GeF2 (germanium difluoride) (#19) by r2SCAN+rVV10 → B0 20 GPa
FeNi2O6Sb (#146) by r2SCAN+U → B0 199 GPa
Sc3GaO (Cmcm) by r2SCAN meta-GGA → B0 108 GPa
Lu2PtPd (Fm-3m) by r2SCAN meta-GGA → B0 122 GPa
BiCSc2 (#166) by r2SCAN meta-GGA → B0 96 GPa
B2TaV2W (#38) by r2SCAN meta-GGA → B0 276 GPa
AlAuV (#129) by r2SCAN meta-GGA → B0 120 GPa
Ga3Ru7 (#12) by r2SCAN meta-GGA → B0 254 GPa
hexagonal osmium diboride by PET-OMAD-S (machine-learned potential) → B0 304 GPa; vs experiment: OsB2 (Pmmn): bulk modulus = 343 GPa (equation of state)
MgZr3PdPt2In2 (Amm2) by r2SCAN meta-GGA → B0 135 GPa
Mo6S8Ti (#1) by r2SCAN meta-GGA → B0 97 GPa
PaC (Fm-3m) by r2SCAN meta-GGA → B0 180 GPa
La3RhPt2In3 (P-62m) by r2SCAN meta-GGA → B0 91 GPa
AlRh3Zn2 (#123) by r2SCAN meta-GGA → B0 203 GPa
AgPb3Zr5 (#193) by r2SCAN meta-GGA → B0 108 GPa
C4GePb4Sn (#82) by DFT (PBEsol) → B0 84 GPa